Crystal, Symmetry, observed, Functional, Result
Bi2Fe4O9, Pbam, bulk modulus = 74 GPa (X-ray diffraction in a diamond anvil cell), r2SCAN+U, wavenumber shift per unit pressure of the highest-lying mode 5.4 cm-1/GPa; Gruneisen parameter of the highest phonon mode 0.57; γ_min for phonon modes with ω ≥ 50 cm-1 -2.6; K0 87 GPa
NdNbO4, C2/c, -, r2SCAN, wavenumber shift per unit pressure of the highest-lying mode 2.4 cm-1/GPa; Gruneisen parameter of the highest phonon mode 0.35; K0 116 GPa
cubic TlSm, Pm-3m, -, r2SCAN, wavenumber shift per unit pressure of the highest-lying mode 3.3 cm-1/GPa; Gruneisen parameter of the highest phonon mode 2.50; γ_min for phonon modes with ω ≥ 50 cm-1 2.5; K0 59 GPa
tetragonal SnVRh2, I4/mmm, -, r2SCAN, wavenumber shift per unit pressure of the highest-lying mode 2.2 cm-1/GPa; Gruneisen parameter of the highest phonon mode 1.86; γ_min for phonon modes with ω ≥ 50 cm-1 1.8; K0 190 GPa
Sr3Nb2O7, I4/mmm, -, r2SCAN, wavenumber shift per unit pressure of the highest-lying mode 9.2 cm-1/GPa; Gruneisen parameter of the highest phonon mode 2.34; γ_min for phonon modes with ω ≥ 50 cm-1 0.33; K0 157 GPa
tetragonal NiYB4, I4/mmm, -, r2SCAN, wavenumber shift per unit pressure of the highest-lying mode 7.7 cm-1/GPa; Gruneisen parameter of the highest phonon mode 1.33; γ_min for phonon modes with ω ≥ 50 cm-1 0.58; K0 195 GPa
Zn3(BO3)(PO4), Cm, -, r2SCAN, wavenumber shift per unit pressure of the highest-lying mode 9.4 cm-1/GPa; Gruneisen parameter of the highest phonon mode 0.74; γ_min for phonon modes with ω ≥ 50 cm-1 -1.7; K0 103 GPa
rutile-type CoF2, -, bulk modulus = 102 GPa, r2SCAN+U, wavenumber shift per unit pressure of the highest-lying mode 7.4 cm-1/GPa; Gruneisen parameter of the highest phonon mode 1.63; γ_min for phonon modes with ω ≥ 50 cm-1 -15.8; K0 114 GPa